Q: What does GW (G₀W₀@r2SCAN) give for Ti2O4·3H2O in C2 (start: r²SCAN)?
A: The calculated band-gap energy is 5.19 eV.

Q: What does r2SCANh give for NbSr2O3N in Cmc21?
A: The calculated band-gap energy is 2.30 eV.

Q: What does PBEsol+SOC give for ordered Ge0.25Si0.75 in P3m1 (-1% uniaxial strain along [0001])?
A: The calculated band-gap energy is 0.19 eV.

Task: estimate the HSE06 result for TcW2AsSe5 in Cm.
Answer: calculated band-gap energy 1.37 eV

Task: estimate the LDA result for a sheet of Ga3In3Se2Te4 in Cm (2 layers).
Answer: calculated band-gap energy 0.89 eV

Q: What does LDA give for Hf2Ni in I4/mcm?
A: The calculated band-gap energy is 0.00 eV.
In the lab, it shows a band gap of 0 eV (C16, a metal, no gap).

Q: What does HSE06 give for SnI2 in R-3m?
A: The calculated band-gap energy is 2.32 eV.
In experiments on SnI2 (C2/m), the band gap is 2.4 eV.

Q: What does HSE06 give for NH4VO3 in Pbcm?
A: The calculated band-gap energy is 4.70 eV.

Task: estimate the HSE06 result for ScSrSiH in P-6m2.
Answer: calculated band-gap energy 0.31 eV

Q: What does r2SCAN give for OsRhAl2 in P4/mmm?
A: The calculated band-gap energy is 0.00 eV.

Q: What does G0W0 with spin-orbit coupling give for Bi3Ba4RbO in I4/mcm?
A: The calculated band-gap energy is 1.50 eV.

Task: estimate the HSE06 result for AcBa4SbTe4 in I4/mmm.
Answer: calculated band-gap energy 0.84 eV

Q: What does r2SCAN+rVV10 give for PtZrSe2S2 in R-3m?
A: The calculated band-gap energy is 0.59 eV.

Task: estimate the r2SCAN result for YGa2 in P6/mmm (+1.2% biaxial strain in the (0001) plane).
Answer: calculated band-gap energy 0.00 eV
As measured, unstrained YGa2 (C32, P6/mmm) has a band gap of 0 eV (a metal, no gap).

Q: What does LDA give for Pd in Fm-3m (-1.2% uniaxial strain along [001])?
A: The calculated band-gap energy is 0.00 eV.
In experiments on unstrained Pd (Fm-3m), the band gap is 0 eV (a metal, no gap).

Q: What does PBE give for Ni3In2Se2 in R-3m?
A: The calculated band-gap energy is 0.00 eV.

Task: estimate the r2SCAN result for ScGeTe in P4/nmm (no spin).
Answer: calculated band-gap energy 0.00 eV

Q: What does HSE06 give for ZnMg2S3 in C2/m?
A: The calculated band-gap energy is 2.69 eV.

Q: What does PBEsol give for LiCuO in Cmme?
A: The calculated band-gap energy is 1.04 eV.

Q: What does HSE06@PBE give for wurtzite AlN (-1% biaxial strain in the (0001) plane)?
A: The calculated band-gap energy is 5.75 eV.
In experiments on unstrained AlN (2H, P63mc), the band gap is 6.2 eV (direct).

Q: What does PBE give for orthorhombic NiNdO3 (remark: 4f levels left out)?
A: The calculated band-gap energy is 0.00 eV.
In experiments on NiNdO3 (insulating perovskite, P21/c), the band gap is 0.2 eV (optical measurement).

Q: What does HSE06 give for Ba2GeSe4 in P21/m?
A: The calculated band-gap energy is 2.35 eV.

Q: What does HSEsol give for ZnBaI4 in I41/a?
A: The calculated band-gap energy is 3.46 eV.

Task: estimate the PBEsol result for rock-salt PbSe (+1.5% biaxial strain in the (001) plane).
Answer: calculated band-gap energy 0.26 eV
In the lab, unstrained PbSe (NaCl type, Fm-3m) shows a band gap of 0.26 eV (at L).

Q: What does PBEsol give for Hg2MgS3 in I-4m2?
A: The calculated band-gap energy is 0.47 eV.

Q: What does PBEsol give for Ta2LaSrN5 in P4/mmm?
A: The calculated band-gap energy is 0.00 eV.

Task: estimate the HSE06 result for MgMoTeO6 in P21212.
Answer: calculated band-gap energy 4.19 eV

Q: What does HSE06 give for SnTl2Sb2Te6 in P-3?
A: The calculated band-gap energy is 0.36 eV.

Q: What does PBE give for a sheet of ordered WSe1.5S0.5 in Cm (2 layers)?
A: The calculated band-gap energy is 1.22 eV.

Task: estimate the PBEsol result for CrBeO4 in I-4.
Answer: calculated band-gap energy 2.49 eV

Q: What does r2SCAN+rVV10 give for ordered Hg0.8Cd0.2O in C2?
A: The calculated band-gap energy is 1.36 eV.

Task: estimate the PBE result for hexagonal close-packed Cd (-2% biaxial strain in the (0001) plane).
Answer: calculated band-gap energy 0.00 eV
In the lab, unstrained Cd (P63/mmc) shows a band gap of 0 eV (a metal, no gap).